compound	symmetry	case	expt.	method	remark	result
Zr2Hf2Si7P(001) slab	C2/m	slab: large	-	DFT (r2SCAN)	-	DFT-r2SCAN adsorption energy of atomic hydrogen -0.54 eV; DFT-r2SCAN adsorption energy of atomic sulfur -1.18 eV; E_ads(H) − E_ads(S) (r2SCAN) 0.63 eV
VNbSc2O7	Cm	-	-	DFT-LDA	doubtful: it includes the strain energy of another functional's geometry	ΔH_f -3.2 eV/atom
PtPdSr2As2	Pc	-	-	MACE-MPA-0 (machine-learned potential)	-	ΔH_f -1.0 eV/atom
antiperovskite Mn3NiN	Pm-3m	-	-	DFT (r2SCAN)	-	magnetic moment 0.0 μB/atom
BiCeOS2	P4/nmm	T/K = 300	-	r2SCAN+rVV10	-	size of cubic forces relative to harmonic forces in per cent for classical thermal motion 19; % of heat-carrying phonon scattering from 4ph processes 9; percentage contribution of tunneling to thermal conductivity 11
58.7In2O3·41.3ZnO glass	-	-	-	r2SCAN+rVV10	a learned potential made the glass; this method failed its lab check; its conductivities tend to be low	Allen-Feldman thermal conductivity at 100 K 0.457 W/(m K); Allen-Feldman thermal conductivity at 150 K 0.595 W/(m K); Allen-Feldman thermal conductivity at 200 K 0.688 W/(m K); Allen-Feldman thermal conductivity at 250 K 0.751 W/(m K); Allen-Feldman thermal conductivity at 400 K 0.844 W/(m K); Allen-Feldman thermal conductivity at 500 K 0.871 W/(m K)
BeZnMgS3	Cm	-	-	r2SCAN+rVV10	-	ρ_calc 3.17 g/cc; energy relative to the most stable decomposition products 29 meV/atom; cohesive energy per atom 4.04 eV/atom
Nb2Hf	P-62m	-	-	GAM	-	ΔH_f 0.3 eV/atom
Ni3IrTi3Si5	R3m	-	-	MACE-MPA-0 (machine-learned potential)	-	cell volume per atom 15 Å³/atom
V5Ga2S8	P1	double counting: fixed, bands: pbesol, kelvin: 600	-	PBEsol+DMFT at 600 K with a fixed double counting, paramagnetic	-	calculated paramagnetic-phase band gap from dynamical mean-field theory 0.0 eV; maximum persistent local magnetic moment along one axis in the paramagnetic state (DMFT) 2.39 Bohr magnetons; largest equal-time local moment ⟨m_z²⟩^(1/2) from dynamical mean-field theory (DMFT) 2.70 Bohr magnetons
Sn2Zn3O7	Cmc21	-	-	DFT (r2SCAN)	-	V_zz at the Sn nucleus 6.54 ×10²¹ V/m²; asymmetry parameter η of the Sn EFG tensor 0.74
LaBaNO	R3m	-2.4% (0001) biaxial strain	-	r2SCAN+rVV10	-	calculated lowest direct bandgap 0.993 eV
NbSe2IBr	P-1	-	-	r2SCAN + SOC	-	r2SCAN gap with SOC 1.14 eV
Na8As2Po	Immm	-	-	r2SCAN+rVV10	-	cell volume per atom 25 Å³/atom
C14H38N4NiO10	P-1	-	-	r2SCAN+rVV10	-	DOS effective mass m_d* of the conduction band 17 m₀; conduction band effective density of states N_c at 300 K 1.7e+21 cm⁻³; separation between the lowest conduction band and the next one of the same spin 1.12 eV; spin splitting between the conduction band edges 0.00 eV; m_h* 16 m₀; hole density-of-states effective mass 7.3 m₀
Ir3Nb	P63/mmc	-	Ir3Nb (Pm-3m): volume = 14.72 Å³/atom (diffraction)	HISS+SOC	-	cell volume per atom 14 Å³/atom
Pnma SnSe(100) on I41/amd NbBO4(110), fit 2	-	-	-	r2SCAN+rVV10	-	work of separation per unit area 0.262 J/m^2; shortest nearest-neighbor distance across the interface 2.82 Å; interface dipole potential -0.780 eV
ZrCrCuS4	Imma	-	-	DFT (r2SCAN)	-	Néel temperature 68 K; mean-field transition temperature T_MF 99 K; Weiss temperature θ_W -7.2 K; total magnon bandwidth W_mag 29 meV; maximum magnon velocity 7.0 km/s; minimum spin-wave velocity 4.3 km/s
MnIn3Br5	I4/mcm	-	-	r2SCAN + SOC	-	magnetocrystalline anisotropy constant -0.047 MJ/m³; magneto-crystalline anisotropy energy E_MCA -0.081 meV per magnetic atom
ZnMg2TeO6	R3	-	-	r2SCAN + SOC	-	r2SCAN gap with SOC 2.99 eV
CaLa3Ru	Pm-3m	-	-	DFT (r2SCAN)	-	absorption cross section per particle volume (C_abs/V) for a small sphere immersed in water, 400 to 700 nm 20 μm²/μm³; absorption cross section per particle volume (C_abs/V) for a small sphere immersed in water, 700 to 1350 nm 6.5 μm²/μm³
ScZrC	C2/m	-	-	DFT (r2SCAN)	-	number of electrons in occupied 3d states per Sc atom 1.7; centre of gravity of the occupied Sc 3d states with respect to the Fermi energy -1.75 eV; number of electrons in occupied 4d states per Zr atom 2.9; centre of gravity of the occupied Zr 4d states with respect to the Fermi energy -2.03 eV; number of electrons in occupied 2p states per C atom 3.4; centre of gravity of the occupied C 2p states with respect to the Fermi energy -2.78 eV
K2NaMnF6	I4/mmm	-	-	hybrid DFT (HSE06)	-	calculated band-gap energy 3.5 eV
BiAgSb2Te4	Pmmm	-	-	r2SCAN+D3(BJ)	-	energy per atom referenced to the I4/mmm atomic arrangement -4.874 meV/atom